First-principles data

With r2SCAN+rVV10, we obtain for the 2D heterostructure MoSeS/HfNCl an E_bind of 14.8 meV Å⁻², an interlayer distance d of 3.35 angstrom and an interface dipole of 0.0987 eV. With r2SCAN+rVV10, we obtain for a-Hf0.84Ti0.16O2 (remark: a learned potential made the glass) a material density of 8.73 g/cm3. Calculations on CaSn2N2 (R-3m) with HSE06 yield an electronic dielectric constant of 8.25, a RI of 2.87, a linear birefringence of 0.534, a sub-bandgap reflectance of 0.234 and an electronic dipole polarizability of 15.4 Å³ per formula unit. Calculations on CrTa3(PO4)6 (R3) with r2SCAN+U yield an E above hull of 0.0 meV atom⁻¹, a D_calc of 4.07 g/cm3 and a formation energy per atom including spin-orbit coupling of -2.756 eV per atom. With r2SCAN+rVV10, we obtain for AgTlPo (Pnma) a nearest-neighbour Ag–Po distance of 2.88 angstrom and a nearest-neighbour Ag–Tl distance of 3.38 angstrom. Calculations on Ge3Si2 (R-3m) (+4.5% biaxial strain in the (0001) plane) with r²SCAN yield a wavenumber of the lowest-lying optical phonon at the Brillouin zone centre (negative if imaginary) of 55.35 cm-1. With r2SCAN+rVV10, we obtain for RbNaPdSb2 (Cmcm) a volume-normalized absorption cross section of a small nanosphere in water (400–700 nm) of 20 μm²/μm³ and a volume-normalized absorption cross section of a small nanosphere in water (700–1350 nm) of 2.5 μm²/μm³. Calculations on mobile electrons in La3AgSnS7 (P63) with HSE06 + SOC yield a max. power factor/τ (Seebeck magnitude ≥ 100 μV/K, T = 300 K) of 9.8 ×10¹⁰ W/(m K² s). With r2SCAN+U, we obtain for Fe4Mo2O9 (P-1) a largest atom-resolved magnetic moment of 3.90 μB, a magnetisation μ0M of 0.29 T and a ferromagnetic stabilization energy relative to the lowest competing magnetic order of -251 meV per magnetic atom. With r2SCAN+rVV10, we obtain for La2EuGe2S8 (Cc) a formation energy per atom of -1.59 eV per atom. Calculations on Sn(110) on a Cu6Sn5(001) substrate, coincidence cell 3 with r2SCAN+rVV10 yield a work per unit area to separate the interface into two free surfaces of 1.55 J m-2, a smallest cross-interface atomic separation of 2.61 angstrom and a contact potential difference Φ(Sn) − Φ(Cu6Sn5) of 0.0461 eV. Calculations on ZnP2 (Pna21) with GGA-PBEsol yield a wavenumber of the lowest-lying optical phonon at the Brillouin zone centre (negative if imaginary) of 83.91 cm-1, an ε∞ (isotropic average) of 10.21, a κl,avg (300 K) of 20.88 W/(m K), an isotopically pure lattice thermal conductivity κ_pure at room temperature, averaged over x, y and z of 21.57 W/(m K) and a direction-averaged n(0) of 3.196. When ZnP2 (P41212) is measured, the thermal conductivity is 14 W/(m K) (single crystal, 300 K) and the refractive index is 3.28 (single crystal, at 632.8 nm, in the basal plane, 293 K). With PET-OMat-S (machine-learned potential), we obtain for Mo3Ta5 (P4/mmm) a cell volume per atom of 17.2 Å³ per atom. With r2SCAN+rVV10, we obtain for TlUH2Cl8 (P-1) a separation of the two highest valence bands in the VBM spin channel of 0.86 eV and an absolute energy difference between the majority- and minority-spin VBMs of 0.86 eV. With r²SCAN, we obtain for V5Mn4Os (P4/mmm) a magnetic moment of 0.06 μ_B/atom. With r²SCAN, we obtain for Cu2GeMoO6 (P21/m) a D_calc of 4.57 g/cm3 and an E_coh of 4.88 eV per atom. Calculations on TlBiSnS3 (P21/m) with r2SCAN+rVV10 yield a thallium electric field gradient (Vzz) of -5.72 ×10²¹ V/m², a Tl quadrupolar asymmetry parameter ηQ of 0.39, a bismuth electric field gradient (Vzz) of -6.32 ×10²¹ V/m², a Bi quadrupolar asymmetry parameter ηQ of 0.76, an abs(CQ) for Bi of 64.5 MHz and a highest pure quadrupole resonance frequency of bismuth of 10.2 MHz. With MACE-MPA-0 (machine-learned potential), we obtain for Hf2PdP2 (P63/mmc) (remark: without LO-TO splitting) a highest optical phonon frequency at Γ of 388 cm-1. Calculations on chalcopyrite MgGeP2 (+2.4% [001] uniaxial strain, lateral dimensions fixed) with HISS yield a calculated lowest direct bandgap of 2.544 eV. Experiment gives unstrained MgGeP2 (sphalerite, F-43m) a band gap of 2.0 eV. With r2SCAN+rVV10, we obtain for ZrAsF (P213) a cell volume per atom of 17.8 Å³ per atom. With HSE06, we obtain for Ba5As2 (C2/c) a largest magnitude of the magnetisation integrated over one Ba-centred atomic sphere of 0.14 μB. Calculations on CaCoIr (Imma) with r²SCAN yield a calcium electric field gradient (Vzz) of 1.37 ×10²¹ V/m², a Ca quadrupolar asymmetry parameter ηQ of 0.53, an abs(CQ) for Ca of 1.35 MHz, a highest pure quadrupole resonance frequency of calcium of 0.282 MHz and a cobalt electric field gradient (Vzz) of -3.35 ×10²¹ V/m². With r²SCAN, we obtain for Ti5Mn3 (P4/mmm) a CIELAB lightness L* of 78, a CIE a* of 0.00, a CIE b* of 0.00 and a chroma C* of 1. Calculations on Rb4AgAuBi2 (C2/m) with r2SCAN+rVV10 shifted to the HSE06 gap yield a calculated E_onset − Eg of 0.57 eV, an optical absorption edge at 10 μm⁻¹ (direct transitions only) of 2.15 eV, a linear absorption coefficient (direct transitions, 589 nm) of 4.6 per μm and a maximum theoretical PV efficiency for a 0.5-micrometer-thick absorber (direct absorption only) of 18.2 %.